Task: estimate the GGA-PBEsol result for cubic K4BrCl3 (Pm-3m).
Answer: mean linear thermal expansion coefficient at 300 K 39.23 10⁻⁶/K, mean Grüneisen parameter at 300 K 1.631, heat capacity at constant pressure at 300 K 206.08 J/(mol K) and entropy at 298.15 K 347.84 J/(mol K)

Task: estimate the PET-OMAD-S (machine-learned potential) result for Al (at a pressure of 10 GPa).
Answer: mean linear thermal expansion coefficient at 300 K 11.65 10⁻⁶/K, mean Grüneisen parameter at 300 K 1.687, heat capacity at constant pressure at 300 K 22.24 J/(mol K) and entropy at 298.15 K 22.37 J/(mol K)
Experimentally, Al (Fm-3m) at ambient pressure has a standard entropy of 6.769 cal/(mol K) (298.1 K, low-temperature calorimetry). Experimentally, Al (close-packed, Fm-3m) at ambient pressure has a Grüneisen parameter of 2.1. Experimentally, Al (face-centered cubic, Fm-3m) at ambient pressure has a heat capacity of 5.82 cal/(mol K). Experimentally, Al (fcc, Fm-3m) at ambient pressure has a linear thermal expansion coefficient of 23.5 10⁻⁶/K (273 to 373 K).

Task: estimate the PET-OMAD-S (machine-learned potential) result for AlGaP2 (P-4m2).
Answer: mean linear thermal expansion coefficient at 300 K 3.812 10⁻⁶/K, mean Grüneisen parameter at 300 K 0.529, heat capacity at constant pressure at 300 K 85.48 J/(mol K) and entropy at 298.15 K 97.16 J/(mol K)

Task: estimate the GGA-PBEsol result for cubic In3GaP4 (P-43m).
Answer: mean linear thermal expansion coefficient at 300 K 4.751 10⁻⁶/K, mean Grüneisen parameter at 300 K 0.646, heat capacity at constant pressure at 300 K 180.08 J/(mol K) and entropy at 298.15 K 246.80 J/(mol K)

Q: What does GGA-PBEsol give for tetragonal LaVO4 (I41/amd)?
A: The mean linear thermal expansion coefficient at 300 K is 3.305 10⁻⁶/K, the mean Grüneisen parameter at 300 K is 0.528, the heat capacity at constant pressure at 300 K is 114.00 J/(mol K) and the entropy at 298.15 K is 127.56 J/(mol K).
Measurements on LaVO4 (P21/c) find a linear thermal expansion coefficient of 9.74 10⁻⁶/K (303 to 1173 K, high-temperature powder XRD).

Q: What does PET-OMAD-S (machine-learned potential) give for rock-salt SnTe?
A: The mean linear thermal expansion coefficient at 300 K is 15.87 10⁻⁶/K, the mean Grüneisen parameter at 300 K is 1.568, the heat capacity at constant pressure at 300 K is 50.30 J/(mol K) and the entropy at 298.15 K is 99.94 J/(mol K).
Experimentally, it has a linear thermal expansion coefficient of 18.6 10⁻⁶/K (313 to 673 K, high-temperature X-ray diffraction), a heat capacity of 51.5 J/(mol K) (298.15 K) and a standard entropy of 101 J/(mol K) (298 K).

Q: What does GGA-PBEsol give for Ag (Fm-3m)?
A: The mean linear thermal expansion coefficient at 300 K is 16.86 10⁻⁶/K, the mean Grüneisen parameter at 300 K is 2.447, the heat capacity at constant pressure at 300 K is 25.32 J/(mol K) and the entropy at 298.15 K is 41.31 J/(mol K).
Experiment gives it a linear thermal expansion coefficient of 18.9 10⁻⁶/K (293 K), a Grüneisen parameter of 2.4 (fcc, 298 K, from expansion, compressibility and heat capacity), a heat capacity of 25.351 J/(mol K) (fcc, 298 K) and a standard entropy of 10.21 cal/(mol K) (298 K, third-law calorimetry).

Q: What does GGA-PBEsol give for tetragonal Hf2CN (P4/mmm)?
A: The mean linear thermal expansion coefficient at 300 K is 5.621 10⁻⁶/K, the mean Grüneisen parameter at 300 K is 1.706, the heat capacity at constant pressure at 300 K is 77.56 J/(mol K) and the entropy at 298.15 K is 81.32 J/(mol K).

Q: What does PET-OMAD-S (machine-learned potential) give for tetragonal MgZnTe2 (P-4m2)?
A: The mean linear thermal expansion coefficient at 300 K is 7.740 10⁻⁶/K, the mean Grüneisen parameter at 300 K is 0.739, the heat capacity at constant pressure at 300 K is 95.48 J/(mol K) and the entropy at 298.15 K is 160.28 J/(mol K).

Q: What does GGA-PBEsol give for orthorhombic YScB4 (Pmmm)?
A: The mean linear thermal expansion coefficient at 300 K is 5.938 10⁻⁶/K, the mean Grüneisen parameter at 300 K is 1.244, the heat capacity at constant pressure at 300 K is 104.22 J/(mol K) and the entropy at 298.15 K is 79.92 J/(mol K).

Q: What does GGA-PBEsol give for tetragonal Mg4SiGe (P4/mmm)?
A: The mean linear thermal expansion coefficient at 300 K is 14.73 10⁻⁶/K, the mean Grüneisen parameter at 300 K is 1.355, the heat capacity at constant pressure at 300 K is 139.38 J/(mol K) and the entropy at 298.15 K is 166.14 J/(mol K).

Q: What does PET-OMAD-S (machine-learned potential) give for MgSc (R-3m)?
A: The mean linear thermal expansion coefficient at 300 K is 16.12 10⁻⁶/K, the mean Grüneisen parameter at 300 K is 1.323, the heat capacity at constant pressure at 300 K is 47.70 J/(mol K) and the entropy at 298.15 K is 64.76 J/(mol K).

Q: What does GGA-PBEsol give for rock-salt CaS (at a pressure of 2 GPa)?
A: The mean linear thermal expansion coefficient at 300 K is 11.59 10⁻⁶/K, the mean Grüneisen parameter at 300 K is 1.395, the heat capacity at constant pressure at 300 K is 46.30 J/(mol K) and the entropy at 298.15 K is 53.90 J/(mol K).
In experiments on CaS (Fm-3m) at ambient pressure, the heat capacity is 47.4 J/(mol K) (single crystal, 298 K) and the standard entropy is 13.5 cal/(mol K) (crystalline solid, 298.15 K, low-temperature calorimetry). In experiments on CaS (rock salt, Fm-3m) at ambient pressure, the linear thermal expansion coefficient is 17 10⁻⁶/K (298 K).

Q: What does GGA-PBEsol give for cubic Hf3ZrN4 (Pm-3m)?
A: The mean linear thermal expansion coefficient at 300 K is 6.074 10⁻⁶/K, the mean Grüneisen parameter at 300 K is 1.821, the heat capacity at constant pressure at 300 K is 160.16 J/(mol K) and the entropy at 298.15 K is 170.16 J/(mol K).

Q: What does PET-OMAD-S (machine-learned potential) give for Pt (at a pressure of 5 GPa)?
A: The mean linear thermal expansion coefficient at 300 K is 8.802 10⁻⁶/K, the mean Grüneisen parameter at 300 K is 2.838, the heat capacity at constant pressure at 300 K is 24.64 J/(mol K) and the entropy at 298.15 K is 39.30 J/(mol K).
When Pt (face centered cubic, Fm-3m) at ambient pressure is measured, the heat capacity is 25.4 J/(mol K) (298 K). When Pt (fcc, Fm-3m) at ambient pressure is measured, the linear thermal expansion coefficient is 9 10⁻⁶/K (293 K), the Grüneisen parameter is 2.54 and the standard entropy is 10 cal/(mol K).

Task: estimate the GGA-PBEsol result for W (Im-3m).
Answer: mean linear thermal expansion coefficient at 300 K 4.431 10⁻⁶/K, mean Grüneisen parameter at 300 K 1.706, heat capacity at constant pressure at 300 K 24.17 J/(mol K) and entropy at 298.15 K 32.98 J/(mol K)
Experiment gives it a linear thermal expansion coefficient of 4.5 10⁻⁶/K (bcc, wire), a Grüneisen parameter of 1.62 (bcc), a heat capacity of 24.3 J/(mol K) (300 K) and a standard entropy of 7.8 cal/(mol K) (Na type (bcc), 298 K).